SCAN predicts that Pt3S2Se2Te2 [P3m1] (remark: doubtful) has a density of states within about 0.4 eV of the Fermi level of 0.240 states/eV per atom. DFT-PBEsol predicts that HfTi3Zn4 [No. 139] has a density of states within about 0.4 eV of the Fermi level of 0.941 states/eV per atom, a shear modulus (Hill average) of 42.54 GPa, a Young's modulus (Hill average) of 114.2 GPa, a highest zone-centre vibration of the computed cell of 277.5 cm⁻¹ and a Poisson's ratio (Hill average) of 0.343. r2SCAN+rVV10 predicts that the point defect Ag_{Mn} (12-fold site) in antiperovskite tetramanganese nitride (1 out of 32) has a density of states within about 0.4 eV of the Fermi level of 0.727 states/eV per atom, a spin polarisation near the Fermi level of -45.33 %, a net spin moment of the cell of 108 μB and a largest spin moment on one atom of 4.017 μB. vdW-DF3-opt1 gives 3R-NbS2 [R3m] a density of states within about 0.4 eV of the Fermi level of 0.717 states/eV per atom. GAM gives a neutral Ge-on-Zn antisite (5-fold site) in Sr2Zn3SnGe4 [P-4m2] (30-atom cell) a density of states within about 0.4 eV of the Fermi level of 0.299 states/eV per atom. MGGAC gives Zr2V3W [No. 166] a density of states within about 0.4 eV of the Fermi level of 1.403 states/eV per atom. r2SCAN+SOC predicts that the point defect Sb_{Ge} in FeB-type zirconium monogermanide (1 out of 16) has a density of states within about 0.4 eV of the Fermi level of 0.317 states/eV per atom. DFT-PBEsol gives MnRhCoAl [No. 215] a density of states within about 0.4 eV of the Fermi level of 0.690 states/eV per atom, a spin polarisation near the Fermi level of 65.03 %, a shear modulus (Hill average) of 97.34 GPa, a Young's modulus (Hill average) of 251.7 GPa, a highest zone-centre vibration of the computed cell of 370.6 cm⁻¹ and a largest spin moment on one atom of 3.242 μB. BLYP gives BaLu2O2 [No. 139] a density of states within about 0.4 eV of the Fermi level of 0.527 states/eV per atom. DFT-PBEsol gives La2AuCu4Si3 [No. 21] a density of states within about 0.4 eV of the Fermi level of 0.440 states/eV per atom. r2SCAN+rVV10 gives Pd3S4 [No. 227] a density of states within about 0.4 eV of the Fermi level of 0.412 states/eV per atom. DFT-r2SCAN predicts that the neutral point defect V_{La} in LaRhGe2 [No. 63] (32-atom simulation cell) has a density of states within about 0.4 eV of the Fermi level of 0.516 states/eV per atom. DFT-PBEsol gives Co4Ni4Cu5Ru [No. 6] a density of states within about 0.4 eV of the Fermi level of 1.089 states/eV per atom, a spin polarisation near the Fermi level of -40.27 %, a largest spin moment on one atom of 1.693 μB and an energy of mixing from Co2Ni2Cu3 and Co2Ni2Ru3 in the R3m structure of 33.81 meV/atom. DFT-r2SCAN gives the neutral point defect V_{Ti} (11-fold site) in Ti2Al [No. 194] (36-atom simulation cell) a density of states within about 0.4 eV of the Fermi level of 1.020 states/eV per atom. DFT-r2SCAN gives the neutral point defect Rh_{Ir} in Mo2IrRh5 [No. 38] (32-atom simulation cell) a density of states within about 0.4 eV of the Fermi level of 0.764 states/eV per atom. WC gives VAu6Zn [No. 123] a density of states within about 0.4 eV of the Fermi level of 0.597 states/eV per atom and a largest spin moment on one atom of 2.742 μB. BLYP predicts that SrNi10Au2B6 [No. 1] (widely separated impurity pair) has a density of states within about 0.4 eV of the Fermi level of 0.450 states/eV per atom. DFT-HSE06 gives Zr2TiVAs2 [No. 71] a density of states within about 0.4 eV of the Fermi level of 0.345 states/eV per atom and a highest zone-centre vibration of the computed cell of 332.0 cm⁻¹. SCAN+rVV10 predicts that the neutral point defect V_{Mg} (11-fold site) in BaMg6Ga4 [No. 187] (33-atom simulation cell) has a density of states within about 0.4 eV of the Fermi level of 0.338 states/eV per atom. WC gives SrCaNb2O6 [Pmn21] (+0.75% uniaxial strain along [010]) a density of states within about 0.4 eV of the Fermi level of 0.298 states/eV per atom. DFT-r2SCAN predicts that Cs3KO8 [No. 5] has a density of states within about 0.4 eV of the Fermi level of 1.300 states/eV per atom. DFT (LDA) predicts that triiron silicide (Fe3Si) [No. 139] has a density of states within about 0.4 eV of the Fermi level of 1.038 states/eV per atom, a spin polarisation near the Fermi level of 26.78 % and a largest spin moment on one atom of 2.330 μB. When Fe3Si (DO3 ordered, Fm-3m) is measured, the ordered moment is 1.35 μB (for Fe, polarized neutron diffraction). DFT-r2SCAN gives Sr substituting for Ca in Ca2Pd3Al4Ge [P-4m2] (1 in 8) a density of states within about 0.4 eV of the Fermi level of 0.436 states/eV per atom. DFT-r2SCAN gives a neutral Ti-on-Nb antisite in HfTi2NbN4 [P4mm] (32-atom cell) a density of states within about 0.4 eV of the Fermi level of 0.411 states/eV per atom. DFT-HSE06 predicts that the neutral point defect Zr_{Ba} in Ba2ZrRuO6 [No. 225] (30-atom simulation cell) has a density of states within about 0.4 eV of the Fermi level of 0.065 states/eV per atom, a spin polarisation near the Fermi level of -86.39 %, a net spin moment of the cell of 4 μB and a largest spin moment on one atom of 1.272 μB. DFT-HSE06 gives the point defect Mo_{Rh} in L12 TaRh3 (1 out of 24) a density of states within about 0.4 eV of the Fermi level of 0.392 states/eV per atom. HISS gives the point defect S_{B} in Nb3B2 [No. 127] (1 out of 12) a density of states within about 0.4 eV of the Fermi level of 0.215 states/eV per atom. DFT-PBEsol predicts that the point defect Mn_{V} (site 3 of 3) in V3WAl2C2 [No. 156] (1 out of 12) has a density of states within about 0.4 eV of the Fermi level of 0.599 states/eV per atom, a spin polarisation near the Fermi level of 0.58 % and a largest spin moment on one atom of 0.635 μB. DFT-r2SCAN predicts that the point defect Mo_{Ni} in δ-Al3Ni2 (1 out of 12) has a density of states within about 0.4 eV of the Fermi level of 0.359 states/eV per atom. DFT (LDA) gives Zr4Co7Ge6 [No. 229] a density of states within about 0.4 eV of the Fermi level of 0.541 states/eV per atom. OFR2 gives Mn6CN2 [No. 162] a density of states within about 0.4 eV of the Fermi level of 0.636 states/eV per atom, a spin polarisation near the Fermi level of 10.29 % and a largest spin moment on one atom of 2.325 μB. rMS-RPBEl gives the neutral point defect Ag_{Te} (site 2 of 2) in Ag5BiTe6 [No. 12] (36-atom simulation cell) a density of states within about 0.4 eV of the Fermi level of 0.469 states/eV per atom.